Computed values

We ran r²SCAN on Pt9 Rh1 V2 (P4/mmm) and found that its B0 is 253 GPa.

When C1 N1 Sn2 V4 (P3̄m1) is calculated with r²SCAN, the B0 is 143 GPa.

When Ca1 Se2 Sn1 (P4/nmm) is calculated with r2SCAN+rVV10, the B0 is 51 GPa.

When Rb3KC4O4 (Amm2) is calculated with SevenNet-0 (machine-learned potential), the B0 is 19 GPa.

When In2 Pd3 S2 (R3̄m) is calculated with r²SCAN, the B0 is 78 GPa.

We ran PET-OMAD-S (machine-learned potential) on Sn2 Ta1 Zr3 (P3̄m1) and found that its B0 is 122 GPa.

We ran PBE0 on SmAlO3 (Pnma) and found that its B0 is 198 GPa. When it is measured, the bulk modulus is 198 GPa (perovskite, isotropic aggregate).

When NaTcO(AsO4) (Pna21) is calculated with r²SCAN, the B0 is 62 GPa.

We ran DFT-LDA on Cu3PSe4 (P-43m) and found that its B0 is 81 GPa.

We ran r²SCAN on Ca2 In1 Sn3 (Cmmm) and found that its B0 is 44 GPa.

We ran r2SCAN+rVV10 on CrP2S7 (C2) and found that its B0 is 21 GPa.

When FeAl2O4 (I41/amd) is calculated with r2SCAN+U, the B0 is 206 GPa. When FeAl2O4 (normal spinel, Fd-3m) is measured, the bulk modulus is 193.9 GPa (literature compression study).